* TiNbCl₆ (space group Fdd2): DFT (PBE) volume 25 Å³ per atom
* Ag2CuTi (space group P3m1): PET-OMat-S (machine-learned potential) volume 16 Å³ per atom
* Cs₂LiAlF₆ (space group P-3m1): DFT (r2SCAN) volume 17 Å³ per atom
* sodium metaborate (NaBO₂) (space group I-42d): DFT (PBE) volume 9 Å³ per atom; vs expt.: NaBO2 (R-3c): volume = 11.08 Å³/atom (diffraction)
* CaMgRhH₆ (space group F-43m): DFT (r2SCAN) volume 9 Å³ per atom
* MgSc (space group R-3m): DFT (PBEsol) volume 23 Å³ per atom
* MoTaCN (space group P4/mmm): DFT (PBEsol) volume 10 Å³ per atom
* rhombohedral antimony (space group R-3m), pressurized to 1 GPa: PBEsol+D3 volume 29 Å³ per atom; vs expt.: Sb (R-3m) at ambient pressure: volume = 29.96 Å³/atom (4 K, diffraction)
* BiInTe₃ (space group C2/m): r2SCAN+rVV10 volume 33 Å³ per atom
* TiMo2Sn (space group P42/mmc): DFT (r2SCAN) volume 17 Å³ per atom
* CsCN (space group Pmmn): DFT (r2SCAN) volume 31 Å³ per atom
* calcium digermanide (CaGe₂) (space group I4/mmm): DFT (r2SCAN) volume 25 Å³ per atom
* zinc-blende indium arsenide: DFT (r2SCAN) volume 28 Å³ per atom; vs expt.: volume = 27.79 Å³/atom (diffraction)
* NaTiO(AsO4) (space group Cc): DFT (PBEsol) volume 12 Å³ per atom
* half-Heusler ZrRhBi: r2SCAN+D4 volume 22 Å³ per atom
* LiNb₃I₈ (space group P3m1): r2SCAN+D4 volume 32 Å³ per atom